Computed values

## scandium gallium chromium oxide (ScGaCr2O6) in R3
r2SCAN+U shifted to the HSE06 gap results
index of refraction at 589 nm for light polarized perpendicular to the c-axis: 2.15
real part of the refractive index for E ∥ c at 589 nm: 2.13

## Mg-Co compound Mg15Co in P-6m2
DFT-r2SCAN results
Mg–Co nearest-neighbor distance: 2.98 angstrom
distance between nearest magnesium atoms: 3.03 angstrom

## Pb2OF2 in P42/nmc, (110) surface
HSE06, as a correction to r2SCAN results
surface HSE06 electron affinity: 2.87 eV
HSE06 ionization potential of the most stable surface: 6.85 eV

## B1 yttrium phosphide, p-type carriers
HSE06 + spin-orbit coupling results
maximum S²σ/τ at 300 K: 2.9 ×10¹⁰ W/(m K² s)
maximum S²σ/τ at 600 K: 11 ×10¹⁰ W/(m K² s)
maximum S²σ/τ at 900 K: 21 ×10¹⁰ W/(m K² s)

## Co-Ni-Cu compound Co4NiCu in P-6
DFT-HSE06 results
average DOS within approximately ±0.2 eV of the Fermi level: 0.356 states/eV per atom
electron spin polarization in an energy window around E_F: -36.67 %
highest spin magnetic moment among all atomic sites: 2.145 Bohr magnetons

## LaPdAgAu in R3m
DFT-r2SCAN results
ρ × λ (worst axis): 33.9 ×10⁻¹⁶ Ω m²

## Al2Te5 in C2/m
r2SCAN + spin-orbit coupling results
remark: The undoped crystal's own electrons and holes change the coefficient by 10 μV/K or more up to 10¹⁸ per cm³ at 900 K, and the second set's often at heavier doping and lower temperature too. Those values hang on the gap, and on giving electrons and holes the same relaxation time. r2SCAN usually makes a gap too narrow. HSE06 gives these bands a gap of 1.38 eV
intrinsic σ/τ at 600 K: 0.00011 ×10¹⁸ per Ω m s
intrinsic σ/τ at 900 K: 0.0080 ×10¹⁸ per Ω m s

## strontium lead chromium oxide (SrPbCr2O8) in P-3m1
DFT-r2SCAN results
computed energy band gap: 2.55 eV

## strontium lanthanum copper oxide (Sr3LaCu4O8) in Pmc21
DFT-r2SCAN results
ΔH_f: -2.07 eV/atom

## CuAu-ordered CuInS2 in P-4m2, -0.8% biaxial strain in the (001) plane
DFT (LDA) results
V/N: 20.0 Å³ per atom
observed: unstrained CuInS2 (I-42d): volume 21.20 Å³/atom (diffraction)

## BaAlGeF in P4/nmm, at 300 K
DFT-r2SCAN results
median mean free path of heat carriers: 20 nm
median group speed of heat-conducting phonon modes: 2.0 km s⁻¹
median τ_ph (heat carriers): 11 ps

## SnSb4Se7 in P-3m1
r2SCAN+rVV10 results
m_e* (DOS): 0.17 m_0
effective density of states for electrons at T = 300 K: 1.8e+18 cm^-3
energy separation to the next conduction band: 0.14 eV
m_h*: 0.30 m_0
m*_DOS,h: 0.28 m_0
effective density of states in the valence band at 300 K: 3.6e+18 cm^-3

## C20H16N2O8 in P-1
DFT-HSE06 results
computed minimum direct band gap: 2.79 eV
bandgap calculated with spin–orbit coupling (SOC): 2.67 eV

## hafnium molybdenum nitride (Hf5MoN6) in P-62m
DFT-PBEsol results
ΔH_f: -1.61 eV/atom

## Pb5Zr4TiO15 in Cm, Zr on Ti's site, in the growth that favours it most
r2SCAN with HSE06 band edges results
remark: further charges may be stable
charge-state 0 formation energy (E_F at the VB maximum): 0.01 eV

## KH2PO3S in Cm
DFT-r2SCAN results
stiffness coefficient c11: 37.3 GPa
stiffness coefficient c12: 26.8 GPa
stiffness coefficient c13: 13.9 GPa
stiffness coefficient c22: 59.3 GPa
stiffness coefficient c23: 8.1 GPa
stiffness coefficient c33: 42.2 GPa